First-principles data

Crystal  Space group  Case  observed  Functional  Remark  Result
Tb2Al3Si2  C2/m  -  -  DFT (r2SCAN)  -  absorption cross section per unit volume of a small sphere in water from 400 to 700 nm 11 μm²/μm³; absorption cross section per unit volume of a small sphere in water from 700 to 1350 nm 4.2 μm²/μm³
WPd9Cu2  P4/mmm  -  -  DFT (r2SCAN)  -  average QTAIM atomic volume of W 13.5 Å^3; average QTAIM atomic volume of Pd 15.2 Å^3; average QTAIM atomic volume of Cu 11.5 Å^3
RbTcCl6  R-3m  -  -  r2SCAN+rVV10  -  magnetization 0.11 T; spin polarization ratio at the Fermi level 100 %
Zr3PoCl7  P1, no. 1  -  -  r2SCAN+rVV10 shifted to the HSE06 gap  -  computed excess of the optical onset over the energy gap 0.04 eV; photon energy hν at the 10 per micron onset of direct absorption 2.57 eV; optical absorption coefficient for vertical transitions at a wavelength of 589 nm 4.8 per μm; theoretical maximum power conversion efficiency of a 0.5 μm thick solar cell from direct absorption 25.4 %
Nb3Al (triniobium aluminide)  P4/mmm, no. 123  -  -  r2SCAN-L  -  mean density of states in a window of roughly ±0.2 eV centred on E_F 0.681 states/eV per atom
TiGeSi  C2/c, no. 15  -  -  DFT (r2SCAN)  -  median phonon energy weighted by contribution to the resistivity at 77 K 20 meV
AgGaGeSe4  I-4  -  -  r2SCAN + SOC  -  intrinsic a-axis conductivity normalised by the relaxation time τ at 900 K 0.00051 ×10¹⁸ per Ω m s; intrinsic electrical conductivity in the c direction divided by the relaxation time at 900 K 0.00026 ×10¹⁸ per Ω m s
Co13Pt3  P-6m2, no. 187  -  -  r2SCAN + SOC  -  spin magnetization 1.60 T
Bi2CuO4 (copper bismuth oxide)  P4/ncc, no. 130  -  -  r2SCAN+rVV10  -  E_form -1.2 eV atom⁻¹
ZrS2 (zirconium disulfide)  P63/mmc, no. 194  -  -  r2SCAN+rVV10  -  computed minimum vertical gap between the valence and conduction bands 1.72 eV
Li2ZnGeS4  Pc, no. 7  -  -  DFT (r2SCAN)  signs depend on the cell's orientation  Pockels coefficient r11 1.86 pm/V; Pockels coefficient r21 -0.93 pm/V; Pockels coefficient r62 -0.92 pm/V; Pockels coefficient r53 -0.83 pm/V; Pockels coefficient r31 -0.80 pm/V; Pockels coefficient r13 -0.15 pm/V
Na6Po2O  P-3m1, no. 164  -  -  DFT (r2SCAN)  -  principal EFG component V_zz at the O site 2.97 ×10²¹ V/m²; EFG asymmetry (O) 0.00; magnitude of C_Q(O) 1.84 MHz; highest-frequency O NQR line 0.551 MHz
Al4CO4 (aluminum tetraoxycarbide)  Cmc21, no. 36  -  formation enthalpy = -2303 kJ/mol, or -2.652 eV/atom (powder, 298.15 K, vapour pressure measurements)  DFT (r2SCAN)  -  E_form -2.5 eV atom⁻¹
CdZnTeSe  P3m1  -  -  r2SCAN+rVV10  -  principal EFG component V_zz at the Cd site -1.97 ×10²¹ V/m²; EFG asymmetry (Cd) 0.00; principal EFG component V_zz at the Zn site -0.37 ×10²¹ V/m²; EFG asymmetry (Zn) 0.00; magnitude of C_Q(Zn) 1.08 MHz; highest-frequency Zn NQR line 0.325 MHz
NiPd3  Pmm2, no. 25  -  -  DFT (r2SCAN)  -  volumetric mass density 11.1 g/cm^3
Ag2P3  C2/m, no. 12  carbon substitutional on phosphorus (C_P), site multiplicity 4, Wyckoff letter i, coordinates 0.32, 0, 0.03  -  r2SCAN with HSE06 band edges  -  E(0/-1) - E_VBM 0.25 eV; E_CBM - E(0/-1) 0.77 eV